{"formula": "NdIBr2", "sg": "C2/m", "xc": "r2SCAN+rVV10", "volume [Å³/atom]": 40.5}
{"formula": "RuBr2Cl2", "sg": "Cmmm", "xc": "r2SCAN+rVV10 shifted to the HSE06 gap", "calculated onset above band gap [eV]": 0.23, "onset of direct absorption at 10 per μm [eV]": 2.49, "direct absorption at 589 nm [per μm]": 2.1, "efficiency of an ideal solar cell 0.5 μm thick by direct absorption [%]": 18.4}
{"formula": "magnesium zinc oxide (MgZn7O8)", "sg": "P3m1", "case": "F_O, 1a site at x = 0, y = 0, z = 0.38, growth conditions giving the lowest defect formation energy", "xc": "r2SCAN with HSE06 band edges", "formation energy with Fermi level at valence band top (charge +1) [eV]": -1.68, "formation energy with Fermi level at valence band top (charge 0) [eV]": 1.09}
{"formula": "titanium ruthenium telluride (TiRuTe)", "sg": "F-43m", "xc": "r2SCAN with the gap of HSE06, with independent particles", "film's extinction coefficient k at 365 nm": 2.21, "film's refractive index n at 365 nm": 3.84}
{"formula": "K2CrCl4", "sg": "I4/mmm", "xc": "HSE06", "sizes of the largest moments within atomic spheres (Cr) [μB]": 3.48}
{"formula": "Ta2NbOs intermetallic", "sg": "Fm-3m", "case": "(211) surface", "xc": "r²SCAN", "surface energy [J/m2]": 3.16}
{"formula": "marcasite FeTe2", "case": "calculated at 300 K", "xc": "r²SCAN", "lattice thermal conductivity [W/(m K)]": 18, "isotopically pure lattice thermal conductivity [W/(m K)]": 20, "lattice thermal conductivity in 100 nm grains [W/(m K)]": 9.9, "lattice thermal diffusivity [mm²/s]": 10, "isochoric heat capacity [MJ/(m³ K)]": 1.83, "heat capacity weighted anharmonic linewidth percent of frequency": 0.43, "measured": "thermal conductivity 3.36 W/(m K) (polycrystal, 300 K, measured total)"}
{"formula": "IrBaAsF", "sg": "P4/nmm", "xc": "r²SCAN", "elastic constant (C11) [GPa]": 164, "elastic constant (C12) [GPa]": 64.9, "elastic constant (C13) [GPa]": 57.7, "elastic constant (C33) [GPa]": 109, "elastic constant (C44) [GPa]": 47.2, "elastic constant (C66) [GPa]": 63.0}
{"formula": "Y4GaGeTe2", "sg": "P2/m", "xc": "r2SCAN+rVV10", "elastic constant (C46) [GPa]": 24.5}
{"formula": "scandium telluride (ScTe)", "sg": "P6_3/mmc", "case": "-0.8% (0001) biaxial strain", "xc": "PBEsol", "density of states within about 0.2 eV of the Fermi level [states/eV per atom]": 0.551, "energy relative to the unstrained cell [meV/atom]": 0.700, "mean in-plane stress, positive in tension [GPa]": -0.637}
{"formula": "sodium copper titanium sulfide (NaCuTiS3)", "sg": "Pnma", "case": "free carriers (electrons)", "xc": "HSE06 + SOC", "Seebeck coefficient at 300 K (doping 1e+18 per cm³) [μV/K]": -628, "Seebeck coefficient at 300 K (doping 1e+19 per cm³) [μV/K]": -429, "Seebeck coefficient at 300 K (doping 1e+20 per cm³) [μV/K]": -231, "Seebeck coefficient at 300 K (doping 1e+21 per cm³) [μV/K]": -46}
{"formula": "Ba2NdMoO6", "sg": "P-1", "xc": "r2SCAN+U", "distance to the next valence band of its spin [eV]": 1.70}